Ca₂Cl₆Sr (C2/c) by DFT-r2SCAN → volume 26.2 Å³/atom
Cr4BeB3 (Imm2), no spin by DFT-PBE → volume 8.6 Å³/atom
SiGe (P-6m2) by DFT-r2SCAN → volume 21.3 Å³/atom
BrOTm (P4/nmm) by vdW-DF-cx → volume 19.4 Å³/atom
cubic CdF₂, at 3 GPa by DFT-PBEsol → volume 12.8 Å³/atom [measured: CdF2 (Fm-3m) at ambient pressure: volume 13.03 Å³/atom (diffraction)]
rock-salt NTi, +2% biaxial strain in the (001) plane by DFT-PBE → volume 9.9 Å³/atom [measured: unstrained NTi (Fm-3m): volume 9.49 Å³/atom (diffraction)]
LuPd₄Yb₃ (Im-3m) by DFT-r2SCAN → volume 20.5 Å³/atom
H₉Zr₈ (F-43m) by DFT-PBEsol → volume 12.3 Å³/atom